At the DFT (r2SCAN) level, Zn2Te3O8 (C2/c) shows a formation energy of -1.28 eV/atom. As measured, it has a formation enthalpy of -1722 kJ/mol, or -1.373 eV/atom (powder, 298.15 K, acid-solution calorimetry in 5 N HCl).
At the r2SCAN+U level, LiMnNaO3 (C2/m, monoclinic) shows a theoretical least direct gap of 2.57 eV.
At the isotropic Eliashberg theory in PBEsol level, CoNbP2 (P63/mmc, hexagonal) shows a superconducting temperature by isotropic Eliashberg theory of 0.0 K.
According to PBEsol+U, tetragonal MnO4V2 (I41/a, tetragonal) (remark: without LO-TO splitting) has a highest zone-center phonon frequency of 657 cm-1.
According to DFT (r2SCAN), O9Pr4Sr3 (R3, rhombohedral) (remark: 4f levels left out) has a theoretical band gap of 3.74 eV.
According to HSE06+D3, BrNO (Pnma, orthorhombic) has a theoretical least direct gap of 2.93 eV, a density of 2.61 g/cm³ and an energy above competing phases of 247 meV/atom.
At the DFT-PBE level, Cs2TeF6 (P-3m1) shows a density of 4.28 g/cm³ and a cohesive energy of 3.68 eV/atom.
According to RPBE, AlInN4Sc2 (R-3m, rhombohedral) (remark: doubtful: it includes the strain energy of another functional's geometry) has a formation energy of -0.90 eV/atom.
At the DFT-PBE level, Ca3Cs2Sb4Sn (P42/mcm, tetragonal) shows a formation energy of -0.66 eV/atom.
According to r2SCAN+rVV10, α-Mg3Sb2 has a density-of-states mass of the electrons of 0.69 mₑ, an electron mass in the lightest direction of 0.22 mₑ, an electron mass in the heaviest direction of 0.28 mₑ, an electrons' distance to the next band at their edge of 4.06 eV, a density-of-states mass of the holes of 0.50 mₑ and a hole mass in the lightest direction of 0.12 mₑ. As measured, it has a hole mass of 0.57 m_e (hexagonal, density-of-states).
According to DFT-PBE, CuLiMnS2 (P21/m, monoclinic) has a net magnetic moment of 0.00 μB/atom.
According to DFT (r2SCAN), Br2S2TcTi (Imm2, orthorhombic) has a volume of 21.1 Å³/atom.
According to PBE+D3(BJ), a sheet of HfSn2S4Se2 (Cm) (1 layer) has a cleavage energy of 0.34 J/m2.
According to DFT (r2SCAN), zinc-blende AlSb has an electronic permittivity of 10.15. Experimentally, AlSb (F-43m) has an electronic permittivity of 10.2 (cubic).
According to DFT (r2SCAN), IrNSr (P4/mmm, tetragonal) has a width of the clear window above the lowest plasmon of 0.00 eV, a width of the hyperbolic range of photon energy of 0.13 eV, a chroma C* of 5, a lightness L* of 77, a redness a* of -1 and a yellowness b* of 5.
At the DFT (r2SCAN) level, LuYIr8B8 (P-4m2) shows a density of 14.68 g/cm³, an energy above competing phases of 62 meV/atom, a cohesive energy of 6.93 eV/atom and a states at Fermi level of 0.37 per eV per atom.
At the r2SCAN+rVV10 level, KNaRb2S4 (P-6m2, hexagonal) shows a theoretical band gap of 1.62 eV.
According to hybrid DFT (HSE06), As2PdRb2 (Cmcm, orthorhombic) has a theoretical least direct gap of 1.78 eV.
At the DFT-PBE level, TlI-type BrTl shows a volume of 36.7 Å³/atom. Experimentally, BrTl (Pm-3m) has a volume of 31.52 Å³/atom (diffraction).
According to DFT (r2SCAN), Al2CuIr (P4/mmm, tetragonal) has a bulk modulus of 185 GPa.
According to optB86b-vdW, BrCl3Ge2 (P21/m, monoclinic) has a volume of 26.2 Å³/atom.
At the vdW-DF-cx level, I2La2RhRu (P-3m1, trigonal) (remark: the magnetic order is undecided) shows a largest atomic moment of 0.19 μB, a magnetisation of 0.02 T, a size of the spin polarisation at Fermi level of 14 % and a lead of parallel spins over the best other order of 1 meV per magnetic atom.
According to r2SCAN+rVV10, I4LiY (P2/m, monoclinic) has a hole mass in the heaviest direction of 7.51 mₑ, a holes' distance to the next band at their edge of 0.13 eV, an electrons' least distance to the next band, among the states near their edge of 1.32 eV, a holes' least distance to the next band, among the states near their edge of 0.01 eV, a distance from the electrons' edge to the other spin's of 0.00 eV and a distance from the holes' edge to the other spin's of 0.00 eV.
At the PBE0@PBE level, LiZnN (F-43m) (-1.5% biaxial strain in the (111) plane) shows a theoretical smallest direct gap of 2.634 eV. Experiment gives unstrained LiZnN (F-43m) a band gap of 1.91 eV (at an unstated temperature).